Formula; Space group; Case; Method; Result; measured
SrBi2O6 (10-12); P-31m; -; r²SCAN; specific surface energy 1.03 J m-2; -
InAs (indium monoarsenide); P4_2/mnm; -; HSE; "computed minimum direct band gap 0.48 eV; computed band gap including spin-orbit coupling 0.36 eV"; "InAs (sphalerite, F-43m): band gap 0.36 eV (at Γ); InAs (zinc blende, F-43m): band gap 0.42 eV"
BaMgGa2Sn2; P-3m1; -; r²SCAN; "bare intraband plasma frequency ħω_p 4.30 eV; smallest eigenvalue of the unscreened plasma frequency tensor 1.91 eV; first (lowest) plasmon energy 11.65 eV; plasmonic figure of merit −ε′/ε″ at 633 nm 0.05; solar absorptivity of the opaque material 36 %; daylight transmission at 10 nm thickness 14 %"; -
Cs2K2HgAs2; R-3m; -; r²SCAN+rVV10; "5p-projected electron count per Cs site in the occupied bands 6.0; DOS-weighted average of E − E_VBM over occupied Cs 5p states -9.46 eV; 3p-projected electron count per K site in the occupied bands 6.0; DOS-weighted average of E − E_VBM over occupied K 3p states -14.85 eV; 5d-projected electron count per Hg site in the occupied bands 9.9; DOS-weighted average of E − E_VBM over occupied Hg 5d states -7.11 eV"; -
Ca2LaInO; P4/mmm; -; HSE; computed band gap 0.00 eV; -
gamma-manganous sulfide; -; -; r²SCAN; "one-dimensional rms displacement of Mn atoms at 0 K 0.053 Å; one-dimensional rms displacement of S atoms at 0 K 0.055 Å"; -
Sc3I7Br; P3m1; -; r²SCAN+rVV10; electronic density of states N(EF) with SO coupling 0.38 per eV per atom; -
Ba2SrRuO6 (101); I4/m; terminated by Sr over O and, on the other side, terminated by O over Ba, O and O; r²SCAN; "average surface formation energy 1.00 J m-2; directionally averaged mean tensile surface stress f 1.4 N/m"; -
Ni4RuGa5; P4/mmm; -; r²SCAN; "plasma frequency 5.41 eV; √⟨v_F²⟩ 5.65 ×10⁵ m/s; resistivity–mean free path product (ρλ) 10.2 ×10⁻¹⁶ Ω m²; lowest plasma frequency ωp 3.89 eV; maximum plasma frequency 6.02 eV; product of resistivity and electron mean free path along the most favourable axis 8.28 ×10⁻¹⁶ Ω m²"; -
Ti4S4Se3Te; P3m1; -; HSE06+D3(BJ); computed band gap 0.00 eV; -
Cu2ZrSSeTe; P-1; neutral Cu-on-S antisite defect (Cu(S)), 24-site supercell; r²SCANh; "total spin magnetic moment of the cell 1 μB; largest local magnetic moment (spin contribution) 0.221 μB"; -
NaCu3TiTe4; P-43m; -; HSE; computed band gap 1.94 eV; -
P-421c Pd4Se(100) on F-43m ZnS(110); -; -; r²SCAN+rVV10; "shortest interatomic distance across the interface 2.34 Å; dipole-induced potential shift at the interface -0.222 eV"; -
Rh2NiAl4; R-3m; -3% biaxial strain parallel to (0001); DFT-LDA; DOS near EF (about ±0.2 eV) 0.261 states/eV per atom; -
CsAlF4; P-62m; -; r²SCAN; lattice contribution to the thermal conductivity at room temperature, maximized over direction (Boltzmann equation, r2SCAN functional) 4.21 W/(m·K); -
Ag2CuSbS4; I-42m; -; r²SCAN; density of states at the Fermi energy 0.004 per eV per atom; -